r2SCAN+rVV10 gives Ag3LiTe2 [P21] a modulus of rigidity (G) of 15 GPa and a modulus of elasticity in tension of 42 GPa.
DFT-r2SCAN gives N2Sr2Zn [I4/mmm] a calculated direct band gap of 1.099 eV.
DFT-r2SCAN predicts that ZrTiSi [R3m] has a volume per atom of 20 Å³/atom.
DFT-r2SCAN gives IO6RhSr [P312] an electronic contribution to the dielectric constant of 4.40.
AMSET without the carriers' screening of phonons (r2SCAN's bands fitted to HSE06's, with spin-orbit coupling) predicts that C3Lu4 [I-43d] (temperature: 600, bands: hse06, carriers: electrons, doping: 19) has a μ_e (AMSET, 600 K, second-best axis) of 30 cm² V⁻¹ s⁻¹, a Fröhlich scattering fraction for electrons in the impurity-free crystal at 600 K of 92 %, a Fröhlich scattering rate for electrons in the pristine material at 600 K of 119.1 per ps, an electrical conductivity σ calculated with AMSET for 10¹⁹ cm⁻³ electron doping at 600 K of 46 S/cm and a Seebeck coefficient calculated with AMSET at 600 K and an electron concentration of 10¹⁹ cm⁻³ of -340 μV K⁻¹.
derived from r2SCAN and from Eliashberg theory (on PBEsol's linear response) gives IrLiScSn [F-43m] a superconducting thermodynamic critical field B_c at T = 0 K of 3 mT.
Boltzmann equation in r2SCAN gives YF3 (yttrium fluoride) [P63/m] (temperature: 300) an orientation-averaged phonon thermal conductivity at room temperature from r²SCAN Boltzmann transport calculations of 7.29 W/(m·K).
DFT-r2SCAN gives BaNb2O6 (barium metaniobate) [P-3c1] a calculated band gap of 4.3 eV. Experimentally, BaNb2O6 (C2221) has a band gap of 3.77 eV (powder, diffuse reflectance).
DFT-r2SCAN predicts that AlBiO6Pb2 [Fm-3m] (pressure: 8 GPa) (remark: doubtful) has a hole effective mass (harmonic mean over directions) of 0.603 m0.
DFT-PBEsol predicts that RhSb [Pnma] has an intrinsic (phonon-limited) resistivity along the easy transport direction at room temperature of 23.59 μΩ-cm, a ρ_max/ρ_min over crystal directions of 1.76, a phonon-limited electrical resistivity at 77 K from the Ziman formula of 5.12 μΩ-cm, a relative temperature coefficient of the electron-phonon resistivity, d(ln ρ)/dT, at room temperature of 0.36 % per K, a Drude relaxation time at room temperature of 13.7 fs and a Drude plasma frequency ω_p from PBEsol of 3.46 eV.
DFT-r2SCAN predicts that ThMn2GaC [Cmcm] has a ρ of 8.56 g/cc, a formation energy with respect to competing phases of -30 meV/atom, a cohesive energy of 4.96 eV/atom and an electronic DOS g(E_F) of 0.43 per eV per atom.
r2SCAN+rVV10 gives Rb2GeCl6 [Fm-3m] a heat of formation of -1.7 eV/atom.